Calculations on OsHg3 (Pm-3m) with PBEsol with the coupling to phonons yield a Sommerfeld coefficient of 2.92 mJ/(mol K²).

With r2SCAN+rVV10, we obtain for half-Heusler NbRuSb (F-43m) a theoretical density of 9.04 g/cm^3 and a cohesive energy Ec of 5.94 eV per atom.

With r2SCAN+U, we obtain for rutile NiF₂ (P4₂/mnm, #136) a V/N of 11.1 Å3/atom. As measured, it has a volume of 11.11 Å³/atom (diffraction).

With PBEsol on HSE06 bands+SOC, we obtain for c-BN (under 8 GPa) a direction-averaged μe at 300 K of 1324 cm²/(V s) and a directionally averaged hole mobility at 300 K of 397.8 cm²/(V s). Measurements on BN (cubic, F-43m) find a hole mobility of 500 cm²/(V s) (300 K, p-type, acceptor concentration 5e18 cm-3). Measurements on BN (zincblende, F-43m) find an electron mobility of 200 cm²/(V s) (n-type, highest achieved, donor density 6e16 cm-3).

Calculations on rock-salt MgS (Fm-3m, #225) with PET-OMAD-S (machine-learned potential) yield a Hill shear modulus of 54.18 GPa, a Young's modulus (Voigt–Reuss–Hill average) of 129.7 GPa, a single-crystal elastic constant C11 of 144.8 GPa, a single-crystal elastic constant C12 of 34.62 GPa, a single-crystal elastic constant C44 of 53.58 GPa and a Γ-point frequency of the computational cell's topmost phonon branch of 299.8 cm-1.

With GGA-PBE, we obtain for AlSb (F-43m, #216) an enthalpy of formation of -0.18 eV per atom. As measured, it has a formation enthalpy of -50.2 kJ/mol.

Calculations on Cd2AlGa3Se8 (C2) with GGA-PBEsol yield a hole conductivity effective mass (directional harmonic mean) of 0.292 m_e and an E_mix (ref. CdGa₂Se₄ and CdAl₂Se₄, both I-4) of 0.212 meV/atom.

Calculations on ScHO (R-3m, #166) with r²SCAN yield an enthalpy of formation of -2.36 eV per atom.